r²SCAN predicts that Y2Ni2Te (P-6m2) has a colour CIELAB (L*) of 69, a colour CIELAB (a*) of 0.00, a colour CIELAB (b*) of -2 and a colour CIELAB (C*) of 2.
r²SCAN gives Ni2ZrGe (P6_3/mmc) a volume of 14 Å³ per atom.
r²SCAN gives La2Rh6BC (Fm-3m) a lowest optical phonon at the zone centre (negative if imaginary) of 76.09 cm⁻¹.
r2SCAN+rVV10 predicts that La6GeSe2S3 (C2/m) has a resistivity times mean free path along worst axis of 35.2 ×10⁻¹⁶ Ω m².
GFN1-xTB (tight binding) gives skippenite (Bi2Se2Te) (+0.75% equibiaxial strain in (0001)) an energy relative to the unstrained cell of 0.603 meV/atom and a mean in-plane stress, positive in tension of 0.468 GPa.
r²SCAN predicts that CeFe2Al10 (Cmcm) has a nearest neighbours (Fe–Al) of 2.51 Å, a nearest neighbours (Al–Al) of 2.57 Å and a nearest neighbours (Ce–Al) of 3.13 Å.
r2SCAN+rVV10 predicts that ordered CdTe0.2Se0.8(11-20) (P3m1) has a surface ionization energy of 5.7 eV.
G0W0 from r2SCAN+U predicts that Ti2VO4 (Fdd2) (start: r²SCAN+U) has a splitting of the conduction edge between the spins by G0W0 from r2SCAN+U of 0.50 eV and a splitting of the valence edge between the spins by G0W0 from r2SCAN+U of 0.08 eV.
r2SCAN with spin–orbit coupling gives hole transport in Y2VO4(PO4) (I-4m2) a Seebeck coefficient at 300 K (doping 1e+18 per cm³) of 715 μV/K, a Seebeck coefficient at 300 K (doping 1e+19 per cm³) of 517 μV/K, a Seebeck coefficient at 300 K (doping 1e+20 per cm³) of 321 μV/K and a Seebeck coefficient at 300 K (doping 1e+21 per cm³) of 143 μV/K.
r2SCAN+U gives BiCuO2 (C2/c) a bulk modulus of 30 GPa.
r2SCAN+rVV10 predicts that P6_322 Ni3N(11-21) with a P6/mmm YCo5(10-10) overlayer has a work of separation of 3.87 J/m², a shortest distance across of 1.99 Å and a contact potential of -0.196 eV.
r²SCAN gives W3Os on amorphous ZrO2 (remark: a learned potential made the glass; this method failed a lab check: effective work function on HfO₂) an effective work function of 4.165 eV.
r2SCAN with HSE06 band edges predicts that a vacancy on the As sublattice in RuAsTe (P2_1/c) (remark: further charges may be stable) has an emission width at 300 K (electron capture at charge 0) of 0.23 eV.
r2SCAN with HSE06 band edges gives the H interstitial in La3CuGeS7 (P6_3) a transition level above valence band (+1/-1) of 1.50 eV and a transition level below conduction band (+1/-1) of 1.21 eV.
r²SCAN predicts that Ba2SnS3F2 (Pnma) has an energy above hull of 0.0 meV/atom, a cohesive energy of 4.70 eV/atom, a density of 4.56 g/cm³ and a formation energy with spin-orbit coupling of -2.456 eV/atom.
r²SCAN gives Sr2BN2F (Pnma) a rms displacement at 298 K (N, a) of 0.108 Å, a rms displacement at 298 K (N, b) of 0.119 Å, a rms displacement at 298 K (N, c) of 0.106 Å, a rms displacement at 298 K (F, a) of 0.107 Å, a rms displacement at 298 K (F, b) of 0.108 Å and a rms displacement at 298 K (F, c) of 0.110 Å.
HSE gives wurtsalt ZnZrN2 a calculated band gap of 3.2 eV.
r2SCAN+U gives KMnPO3F3 (P2_1/c) a Curie temperature of 13 K, a mean field temperature of 32 K, a Curie Weiss temperature of 32 K, a magnon bandwidth of 7.9 meV, a spin wave stiffness of 5.3 meV Å² and an exchange stiffness of 0.07 pJ/m.
r²SCAN gives ZnTa2N4(100) (Fd-3m) (terminated by half a plane of Zn over 2 N, from the bulk band edges) a surface ionization energy of 5.4 eV.
r²SCAN predicts that Sc2CoGa2 (C2/m) has a magnetic moment of 0.0 μB per atom.
r²SCAN predicts that MgAg14Ge (Amm2) has a states at the Fermi level of 0.28 per eV per atom.
Measurements on Ta2Se (P4/nmm) find a band gap of 0 eV (a metal, no gap). HSE gives Ta2Se (C2/m) a calculated band gap of 0.0 eV.
HSE predicts that ZrCoNiZn (F-43m) (-0.5% uniaxial strain along [111]) has a volume of 14 Å³ per atom.
r²SCAN gives RuPtGa2 (P4/mmm) a shear modulus of 74.6 GPa, a Young's modulus of 200 GPa, a Poisson ratio of 0.34, a density of 12.9 g/cm³, a hydrostatic bulk modulus of 213 GPa and a universal anisotropy index of 0.28.